[SevenNet-0 (machine-learned potential)] Au₂SO₃ [No. 14] (remark: doubtful: it relaxed to a cell whose proportions differ from the given one's by over 8%): Hill shear modulus = 6.49 GPa, Hill-averaged Young's modulus = 15.74 GPa, Poisson's ratio ν_H in the Hill approximation = 0.213, longitudinal sound velocity v_l (polycrystalline) = 1.634 km s⁻¹, polycrystalline shear wave velocity = 0.987 km s⁻¹, Debye temperature from elastic constants = 120.3 K
[DFT-PBEsol] Ca₃Cr₂O₇ [No. 139] (remark: not the ground state; without LO-TO splitting): maximum zone-center phonon frequency (no LO-TO splitting) = 643 1/cm
[r²SCAN+U] Co₂Mn₃O₈ [No. 31], 300 K: median phonon MFP for thermal transport = 80 nm, κ-weighted median phonon speed = 3.9 km s⁻¹, median lifetime of heat-carrying phonons = 18 ps
[PBE0] Be8CoAl8Si7N24 [P1]: theoretical density = 3.36 g cm⁻³, E_hull (compound itself excluded from the hull) = 93 meV/atom
[DFT-r2SCAN] Al₂O₃–HfO₂–Y₂O₃ glass (53.2 mol% Al₂O₃, 38.7 mol% HfO₂, 8.1 mol% Y₂O₃) (remark: a learned potential made the glass): zero-frequency dielectric constant = 11.217
[the study of a defect (r²SCAN, against HSE06's band edges)] orthorhombic Zr₃N₄, Te incorporated on the Zr sublattice: formation energy of the defect with the Fermi level at mid-gap, under growth conditions that favour it = 4.07 eV
[DFT-r2SCAN] In₂O₃ [No. 206], N–vacancy pair moving on the O sublattice, bixbyite, +1 charge state: 3D migration energy barrier E_m = 1.66 eV, energy of the highest saddle point for an impurity jump = 1.40 eV
[DFT-HSE06] KSb₅S₈ [No. 7]: theoretical minimum direct band gap = 2.22 eV, theoretical E_g (with SOC) = 2.12 eV, theoretical lowest direct energy gap with spin–orbit effects = 2.13 eV; vs lab value: optical gap = 1.82 eV (crystalline)
[r²SCAN+rVV10] Ag₄HfSe₄ [No. 121]: hydrostatic pressure coefficient of the energy gap = 32.9 meV/GPa, theoretical band-gap deformation potential dE_g/d ln V = -1.58 eV, theoretical slope of the minimum direct gap vs. ln(V/V_0) = -1.29 eV, bulk modulus (K) = 48.1 GPa
[DFT-r2SCAN] Ba₂Pb(AsO₄)₂ [No. 166]: electron eff. mass (ab plane) = 1.0 m_e, electron mass parallel to the c-axis = 0.86 m_e
[DFT-r2SCAN] ScRuP [No. 189], neutral missing Ru atom, Ru-rich regime: formation energy before geometry optimization = 1.46 eV, change in total magnetization = 0.0 μB
[r²SCAN+U shifted to the HSE06 gap] CsCo(SO₄)₂ [No. 2]: theoretical optical absorption onset relative to E_g = 0.02 eV, photon energy hν at the 10 per micron onset of direct absorption = 2.88 eV, direct absorption coefficient at 589 nm = 0.00 per μm, theoretical maximum power conversion efficiency of a 0.5 μm thick solar cell from direct absorption = 7.9 %
[r²SCAN+U] NaCu4(AsO4)3 [C2/c]: mean atomic volume = 12.1 Å³ per atom; vs lab value: volume = 12.02 Å³/atom (diffraction)
[r²SCAN+rVV10] amorphous Hf52Zr24Ta15Al9 oxide (remark: a learned potential made the glass): mass per unit volume = 7.86 g cm⁻³
[DFT-HSE06] hexagonal Ni₃N: mean atomic volume = 9.6 Å³ per atom
[DFT-r2SCAN] ZnGa₂Te₄ [No. 111]: mean atomic volume = 30.6 Å³ per atom
[DFT-r2SCAN] NaYS₂ [No. 166], 300 K: phononic part of the thermal conductivity for heat flow along the crystallographic a axis = 5.9 W/(m K), b-axis lattice thermal conductivity = 5.9 W/(m K), κ_ph ∥ c = 2.4 W/(m K)
[DFT-r2SCAN] Fe₅Zn₂Ga [No. 139]: saturation magnetisation μ_0M_s = 1.50 T, spin polarization ratio at the Fermi level = -48 %
[DFT-r2SCAN] Ba₂AuGa₂ [No. 15]: E_f = -0.57 eV per atom
[DFT-r2SCAN] Gd₂Cu₂In [No. 127], Gd-155 Mossbauer data: δ(Gd) relative to the SmPd₃ source = 0.30 mm/s, quadrupole coupling eQV_zz at the Gd site = 2.49 mm/s, electric field gradient (EFG) V_zz at gadolinium nuclei = 5.67 ×10²¹ V/m², η_Q(Gd) = 0.75
[DFT-r2SCAN] YCo₂B₂ [No. 139], spin-orbit: if heavy: 300 K resistivity of 8-nm-wide square nanowires from r2SCAN, corrected for spin-orbit interaction where applicable = 21.6 μΩ·cm
[DFT-HSE06] sphalerite-type CdTe, cadmium divacancy (v_{Cd}–v_{Cd}) (remark: v_Cd–v_Cd can rearrange into a lower defect): total spin moment for q = -2 = 0 μB, total spin moment for q = -3 = 1 μB
[DFT-r2SCAN] BaRuRhP₂ [No. 119]: real part of the dielectric constant at a wavelength of 633 nm = 6.0, ε″(633 nm) = 14
[r²SCAN+rVV10] Rb₂KNpSe₄ [No. 10]: electric field gradient (EFG) V_zz at potassium nuclei = -1.55 ×10²¹ V/m², η_Q(K) = 0.60, magnitude of the K quadrupole coupling constant = 2.27 MHz, highest K NQR frequency = 1.20 MHz